Formula & Symmetry & Case & Functional & Remark & Result & measured \\
\hline
orthorhombic Cu₂Sr₃O₅ & No. 71 & - & r2SCAN+U & - & K0 113 GPa & - \\
tetragonal Cr₂YSi₂C & No. 123 & - & r2SCAN & - & DOS at EF 0.43 per eV per atom & - \\
Fm-3m Ir(100) on Pnnm CrB4(101), fit 2 & - & - & r2SCAN+rVV10 & - & work of separation per unit area 4.89 J m-2; d_min (film–substrate) 2.09 angstrom; work function of Ir minus that of CrB₄ 0.387 eV & - \\
orthorhombic NpScAgSe₄ & No. 74 & - & HSE06 & - & calculated bandgap energy 1.78 eV & - \\
tetragonal Fe₉CeSi₄ & No. 140 & - & r2SCAN & - & m(Ce) -1.01 μ_B; m(Si) -0.10 μ_B & - \\
monoclinic Au₃SrBa₃ & No. 11 & - & r2SCAN & - & ρ × λ (worst axis) 56.9 ×10⁻¹⁶ Ω m² & - \\
stannite CuZn2GaSe4 & I-42m & - & r2SCAN & - & energy above the hull (EAH) 4 meV/atom; E_coh per atom 3.18 eV per atom; crystal density 5.41 g cm⁻³ & - \\
α-MgSO₄ & - & fluorine atom occupying an oxygen lattice site (F_O), 8f position, fractional coordinates 0, 0.25, 0.06, synthesis conditions most favouring the defect & r2SCAN with HSE06 band edges & - & formation energy (EF = Eg/2) 2.01 eV & - \\
rhombohedral Ti₄SiN₃ & No. 166 & - & r2SCAN & - & Allen–Dynes logarithmic average frequency 32.7 meV; London magnetic penetration depth of the defect-free crystal from r2SCAN 64 nm; intrinsic coherence length ξ0 from r²SCAN 79 nm; Fermi-surface variation of the superconducting energy gap Δ calculated with r2SCAN 53 %; r2SCAN product λ⟨ω²⟩ of EPC constant and mean square phonon frequency 977 meV² & - \\
rhombohedral Au₆Pd(10-17) surface & No. 166 & - & PBEsol & - & E_surf 1.16 J m-2 & - \\
Zr2Sn2PtS10 & P-3m1 & - & rVV10 & doubtful: two programs disagree under rVV10 & harmonic average of the effective mass of holes over crystal directions 1.730 m₀ & - \\
orthorhombic MgTe & No. 63 & - & r2SCAN+rVV10 shifted to the HSE06 gap & - & refractive index along the a axis at 589 nm 2.33; refractive index along the b axis at 589 nm 2.29; refractive index at 589 nm for light polarized along c 2.37 & - \\
rhombohedral ordered GeTe₀.₂₅Se₀.₇₅ & No. 160 & - & r2SCAN+rVV10 & - & frequency-pressure slope of the highest phonon mode -8.3 cm-1/GPa; mode Grüneisen parameter γ of the highest optical phonon -1.43; minimum mode Grüneisen parameter γ_min (ω ≥ 50 cm-1) -1.7; B0 32 GPa & GeTe0.25Se0.75 (alloy, P63mc): bulk modulus 20 GPa (synchrotron powder XRD in a diamond anvil cell) \\
cubic Sn₃P₄(110) surface & No. 215 & - & r2SCAN & - & E_surf 0.57 J m-2 & - \\
sinoite (Si₂N₂O) & - & fluorine–vacancy defect pair (F_O–V_N) & HSE06 & F_O–v_N can rearrange into a lower defect & (2-/-) charge transition level above the VBM 4.92 eV; (2-/-) charge transition level below the CBM 1.69 eV & - \\
monoclinic ordered KNaPS₃ & No. 12 & - & HSE06 & - & calculated minimum vertical gap between the valence and conduction bands 4.36 eV; calculated E_gap with SO coupling 4.11 eV & - \\
tetragonal USbSe & No. 129 & - & r2SCAN+rVV10 & - & average imaginary part of the interband relative permittivity (800–2500 nm) 19 & - \\
orthorhombic PtTaGe & No. 62 & - & r2SCAN & - & ε″ (interband, 0.5 eV) 56; ε″ (interband, 0.75 eV) 28; ε″ (interband, 1 eV) 24; ε″ (interband, 1.25 eV) 21; ε″ (interband, 1.5 eV) 25; ε″ (interband, 2 eV) 17 & - \\
tetragonal Bi₂LaO₄Cl & No. 123 & +0.5% (001) biaxial strain & HISS & - & conduction-band effective mass 0.30 m₀ & - \\
tetragonal FeCuYBaO₅ & No. 99 & - & r2SCAN+U & - & ω_max 665 cm⁻¹; highest long-wavelength LO phonon frequency ωLO 661 cm⁻¹; average phonon frequency 297 cm⁻¹; first-moment Debye temperature 570 K; maximum phonon gap 0 cm⁻¹; vibrational energy at 0 K 55.2 meV/atom & - \\
hexagonal Zn₂RhMg₃Y₃ & No. 189 & - & r2SCAN & - & zz component of the Zn electric-field-gradient tensor in its principal axis system -1.23 ×10²¹ V/m²; asymmetry parameter of the electric field gradient at Zn 0.00; magnitude of the Zn quadrupole coupling constant 3.64 MHz; highest pure quadrupole resonance frequency of zinc 1.09 MHz & - \\
monoclinic ZrTeSe₄ & No. 12 & - & rev-vdW-DF2 & - & wavenumber of the lowest-lying optical phonon at the Brillouin zone centre (negative if imaginary) 34.34 cm⁻¹ & - \\
Hf3Zr3MnInBi & P3 & 2 + 2 superlattice & PBEsol & - & volume 20.9 Å3/atom & - \\
löllingite (FeAs₂) & - & - & phonons at Γ and the response to a field (r2SCAN) & - & static dielectric constant εs (AMSET input) 35.2; effective polar phonon energy 42 meV & - \\
RbCuC2 & P42/mmc & - & r2SCAN & without LO-TO splitting & top zone-centre optical mode 1992 cm⁻¹ & highest zone-centre phonon 1949 cm⁻¹ (powder, FT-Raman) \\
amorphous In₀.₉₅Sn₀.₀₅O₁.₅₂₅ & - & - & r2SCAN+rVV10 & a learned potential made the glass & k_min(300 K) in the Cahill-Pohl model 0.89 W/m·K; high-temperature minimum thermal conductivity (Cahill model) 0.99 W/m·K; longitudinal elastic wave speed 4.98 km s⁻¹; S-wave velocity 2.50 km s⁻¹ & - \\
orthorhombic Cu₄Ir & No. 71 & in the unit cell of IrNi₄ & r2SCAN & - & calculated bandgap energy 0.00 eV & - \\
monoclinic HfO₂ & - & calcium–scandium defect pair (Ca_Hf–Sc_Hf) & HSE06 & the host may rearrange around Ca_Hf–Sc_Hf(0); the host may rearrange around Ca_Hf–Sc_Hf(-1) & (-/0) charge transition level above the VBM 0.92 eV; (-/0) charge transition level below the CBM 4.77 eV & - \\
cubic Mg₂₃La₆Ge & No. 225 & - & r2SCAN & - & unscreened Drude plasma frequency ħω_p 2.08 eV; lowest plasmon frequency 10.91 eV; LSPR quality factor −ε′/ε″ (λ = 633 nm) 0.62; solar absorptance at zero transmittance 33 %; visible light transmittance of a 10 nm film 24 %; average imaginary part of the interband relative permittivity (800–2500 nm) 53 & - \\
orthorhombic WNbB(001) surface & No. 69 & - & r2SCAN & - & E_surf 2.89 J m-2 & - \\
hcp Al & No. 194 & - & PET-MAD-S 1.6 (machine-learned potential) & - & volume 16.0 Å3/atom & Al (Fm-3m): volume 16.41 Å³/atom (diffraction) \\
orthorhombic Al₂La₂Ge(010) surface & No. 63 & top layer La, then Ge & r2SCAN & - & work function Φ 2.16 eV & - \\